Computed values

With DFT (PBEsol), we obtain for triclinic Ga6Hg3S11 (space group P1, triclinic) a cell volume per atom of 22.5 Å^3/atom. Calculations on orthorhombic ZrCuRbS3 (space group Cmcm, orthorhombic) with r2SCAN meta-GGA yield a cell volume per atom of 22.7 Å^3/atom. With DFT (PBEsol), we obtain for cubic AlCu2Ru (space group Fm-3m, cubic) a cell volume per atom of 12.5 Å^3/atom. With r2SCAN meta-GGA, we obtain for beta-LiAl (space group Fd-3m) (-1% uniaxial strain along [110]) a cell volume per atom of 15.9 Å^3/atom. With vdW-DF3-opt2, we obtain for monoclinic scandium oxyfluoride (space group P21/c, monoclinic) a cell volume per atom of 11.4 Å^3/atom. Experimentally, ScOF (P21/c) has a volume of 11.46 Å³/atom (diffraction). With r2SCAN+rVV10, we obtain for hexagonal Hf5SiBi3 (space group P63/mcm, hexagonal) a cell volume per atom of 21.2 Å^3/atom. Calculations on cubic TaInO3 (space group Pm-3m, cubic) with r2SCAN meta-GGA yield a cell volume per atom of 13.2 Å^3/atom. With DFT (PBEsol), we obtain for cubic Ti2PbSrO6 (space group Fm-3m, cubic) a cell volume per atom of 11.9 Å^3/atom. Calculations on cubic Cu4I3Cl (space group P-43m, cubic) with GFN1-xTB (tight binding) yield a cell volume per atom of 27.4 Å^3/atom. With MEAM (force field), we obtain for B20 PtAl (space group P213) (at 7.5 GPa) a cell volume per atom of 14.1 Å^3/atom. With r2SCAN meta-GGA, we obtain for tetragonal strontium carbide (space group I4/mmm, tetragonal) a cell volume per atom of 19.1 Å^3/atom. As measured, SrC2 (I4/mmm) has a volume of 19.09 Å³/atom (diffraction). With r2SCANh, we obtain for trigonal Cu3RbO2 (space group P-3m1, trigonal) a cell volume per atom of 19.6 Å^3/atom. With r2SCAN meta-GGA, we obtain for tetragonal SnIn2La (space group P4/mmm, tetragonal) a cell volume per atom of 27.4 Å^3/atom. Calculations on orthorhombic OsU2B6 (space group Pbam, orthorhombic) with r2SCAN meta-GGA yield a cell volume per atom of 10.7 Å^3/atom. Calculations on wurtzite cadmium sulfide with r2SCAN meta-GGA yield a cell volume per atom of 25.4 Å^3/atom. Experimentally, it has a volume of 25.12 Å³/atom (diffraction). Calculations on KPbBi (space group P63mc) with r2SCAN+rVV10 yield a cell volume per atom of 38.9 Å^3/atom. With DFT (PBE), we obtain for hexagonal Fe2CsO3F (space group P6322, hexagonal) a cell volume per atom of 19.8 Å^3/atom. With r2SCAN meta-GGA, we obtain for ZrPd9H (space group Amm2) (no spin) a cell volume per atom of 14.2 Å^3/atom. Calculations on triclinic Ba4Mg3C8O22 (space group P-1, triclinic) with PBE0 yield a cell volume per atom of 12.6 Å^3/atom. With r2SCAN meta-GGA, we obtain for orthorhombic PbCdSb2P12 (space group Pnma, orthorhombic) a cell volume per atom of 24.4 Å^3/atom. Calculations on Sn2GeSi (space group P-4m2) (+3% uniaxial strain along [001]) with DFT (PBEsol) yield a cell volume per atom of 28.0 Å^3/atom. Calculations on wurtzite gallium nitride (under biaxial strain of +1.6% in the (11-20) plane) with PBE+D3 yield a cell volume per atom of 11.8 Å^3/atom. Measurements on unstrained GaN (P63mc) find a volume of 11.52 Å³/atom (diffraction). With r2SCAN meta-GGA, we obtain for CaZn2Sb2 (space group P-3m1) (-1% biaxial strain in the (0001) plane) a cell volume per atom of 25.1 Å^3/atom. In the lab, unstrained CaZn2Sb2 (P-3m1) shows a volume of 25.50 Å³/atom (diffraction). With r2SCAN meta-GGA, we obtain for orthorhombic VScB4 (space group Cmmm, orthorhombic) a cell volume per atom of 9.2 Å^3/atom. Calculations on cubic Sn3Au8Li5 (space group Pm-3m, cubic) with DFT (PBEsol) yield a cell volume per atom of 16.7 Å^3/atom. Calculations on orthorhombic Nb2LiN3 (space group Immm, orthorhombic) with r2SCAN meta-GGA yield a cell volume per atom of 10.0 Å^3/atom. With DFT (PBE), we obtain for trigonal NbZr2CN2 (space group P3m1, trigonal) a cell volume per atom of 11.9 Å^3/atom. With r2SCAN meta-GGA, we obtain for cubic thallium hexafluorogermanate (space group Fm-3m, cubic) a cell volume per atom of 17.2 Å^3/atom. Calculations on AlTi2N MAX phase (under biaxial strain of -1% in the (0001) plane) with AM05 yield a cell volume per atom of 12.7 Å^3/atom. Calculations on trigonal ThK2I6 (space group P-31m, trigonal) with r2SCAN+rVV10 yield a cell volume per atom of 48.2 Å^3/atom. With r2SCAN meta-GGA, we obtain for orthorhombic RhLiAs (space group Pnma, orthorhombic) a cell volume per atom of 15.4 Å^3/atom. Calculations on TiVBr4F2 (space group P2/c) with r2SCAN+U+rVV10 yield a cell volume per atom of 23.0 Å^3/atom.